Simulation summary

With PBEsol+DMFT at 600 K with U = 5 eV and a fixed double counting, we obtain for La3Mn4Sn4 in Immm (u: 5.0, double counting: fixed, bands: pbesol, kelvin: 600) a magnetic-ion contribution to the states at the poorer edge of the DMFT gap (0 if there is no gap or a wide band sets it) of 0.00 %.
With r²SCAN+D3(BJ), we obtain for a nanosheet of NbMo₂S₅Se in Cm, #8 (N = 2 layers) a cleavage energy Ecl of 0.5 J m⁻².
Calculations on substitutional tantalum on the titanium site in TiS₂ (titanium disulphide) in R3̄m, #166 (at the chemical potential limit most favorable to the defect) with r²SCAN+rVV10 with HSE06 band edges yield a defect formation energy with EF halfway between the VBM and CBM of 0.12 eV.
Calculations on Fe₂CoPd₃ in Cmmm, #65 with DFT (r2SCAN) yield a d ln M/d ln V of 0.35 and a hydrostatic bulk modulus of 176 GPa.
With DFT (r2SCAN), we obtain for MgCdZn2O4 in R3m (+3% biaxial strain in the (11-20) plane, other dimensions held) a computed band gap of 0.7 eV.
Calculations on Zr₂Mo₃Ir in R3̄m, #166 (+3% [112̄0]/[11̄00] shear strain) with DFT (PBEsol) yield a lowest optical-branch frequency at the BZ center (negative for an imaginary mode) of 105.1 cm-1.
Calculations on CuHf₂Bi₃ in P4̄m2, #115 with hybrid DFT (HSE06) yield a lowest optical-branch frequency at the BZ center (negative for an imaginary mode) of 52.65 cm-1.
Calculations on Na₅Er₄Si₄O₁₆F in I4̄, #82 with DFT (r2SCAN) yield a vibrational free energy at 50 K of 73 meV/atom, a vibrational free energy at 100 K of 71 meV/atom, a vibrational free energy at 200 K of 61 meV/atom, a vibrational free energy at 298 K of 45 meV/atom, a vibrational free energy at 600 K of -42 meV/atom and a vibrational free energy at 1000 K of -211 meV/atom.
Calculations on LiSm₂OsO₆ in P2₁/c, #14 with DFT (r2SCAN) yield a shear modulus of 63.9 GPa, an E-modulus of 165 GPa, a Poisson ratio (ν) of 0.29, a density ρ of 8.33 g cm⁻³, a hydrostatic bulk modulus of 132 GPa and an AU of 0.33.
With r²SCAN+rVV10, we obtain for a-Se₀.₇₈As₀.₁₁Ge₀.₁₁ (remark: a learned potential made the glass; this method failed its lab check; its conductivities tend to be low) an Allen–Feldman κ at 600 K of 0.132 W/m-K.
Calculations on a neutral zirconium-site vacancy in MgZr₂Al in P4/mmm, #123 (36-site supercell) with v2-sregTM yield an average DOS within approximately ±0.4 eV of the Fermi level of 0.810 states/eV per atom.
With DFT (r2SCAN), we obtain for Ti4AgIn3 in I4/mmm a per-atom electron population of the occupied In(5p) states of 2.6 and a normalized first moment of the occupied In 5p projected density of states about EF of -3.08 eV.
Calculations on K2OsBr6 in C2/m with r²SCAN+rVV10 yield an EFG Vzz (K) of -0.44 ×10²¹ V/m², an EFG asymmetry parameter η at the K site of 0.42, a magnitude of the K quadrupole coupling constant of 0.635 MHz and a highest ν_NQR(K) of 0.327 MHz.
With r²SCAN+U, we obtain for MnRhVO₆ in P3̄1c, #163 a θCW of -57 K.
Calculations on Hf₅Mn₄Pt in P4/mmm, #123 with DFT (r2SCAN) yield a Bader volume averaged over Hf sites of 14.8 Å³, a Bader volume averaged over Mn sites of 17.7 Å³ and a Bader volume averaged over Pt sites of 22.6 Å³.
Calculations on Cs₂CuMnS₄ in Fddd, #70 with r²SCAN+rVV10 yield a magnitude of the Cu quadrupole coupling constant of 2.58 MHz, a highest ν_NQR(Cu) of 1.30 MHz, an EFG Vzz (Mn) of 0.34 ×10²¹ V/m², an EFG asymmetry parameter η at the Mn site of 0.80, a magnitude of the Mn quadrupole coupling constant of 2.74 MHz and a highest ν_NQR(Mn) of 0.749 MHz.
With r²SCAN+rVV10 shifted to the HSE06 gap, we obtain for CsPSeS₂ in Immm, #71 a computed E_onset − Eg of 0.14 eV, a direct absorption onset at α = 10 μm⁻¹ of 3.04 eV, a direct-transition absorption coefficient α(589 nm) of 0.00 per μm and a limiting efficiency of a 0.5-micrometre-thick solar cell based on the direct absorption spectrum of 10.0 %.
With DFT (r2SCAN), we obtain for CaMg₁₁Al in C2/m, #12 a C11 of 75.0 GPa, a C12 of 20.3 GPa, a C13 of 21.0 GPa, a C22 of 71.7 GPa, a C23 of 26.9 GPa and a C33 of 69.9 GPa.
With DFT (r2SCAN), we obtain for Ti₅Ru₆Al in Immm, #71 a Re(ε) at 633 nm of 20 and an imaginary part of the relative permittivity at 633 nm of 33.
With DFT (r2SCAN), we obtain for Ca₂Cu₂Sn in Immm, #71 a worst-axis ρ0λ of 30.7 ×10⁻¹⁶ Ω m².
When In2S3 (R-3c) is measured, the volume is 21.83 Å³/atom (diffraction). With r²SCAN+rVV10, we obtain for In₂S₃ (diindium trisulfide) in I4₁md, #109 an average volume per atom of 30 Å^3/atom.
With r²SCAN+rVV10, we obtain for Ga₂Te₅ (digallium pentatelluride) in Cmc2₁, #36 (T = 600 K) a third- to second-order force ratio F3/F2 in percent at classical thermal displacements of 26, a percentage contribution of four-phonon processes to the scattering of heat-carrying phonons of 17 and an off-diagonal contribution to lattice thermal conductivity in percent of 8.
With DFT (r2SCAN), we obtain for NH₄CsCl₂ in I4₁/amd, #141 an EFG Vzz (Cl) of 2.17 ×10²¹ V/m², an EFG asymmetry parameter η at the Cl site of 0.72, a magnitude of the Cl quadrupole coupling constant of 4.29 MHz and a highest ν_NQR(Cl) of 2.33 MHz.
With r²SCAN+rVV10 with HSE06 band edges, we obtain for R3m MoS2(0001) on I-42d CuBSe2(101) a VBO (MoS₂ − CuBSe₂) of -0.51 eV and a CBO (MoS₂ − CuBSe₂) of -1.44 eV.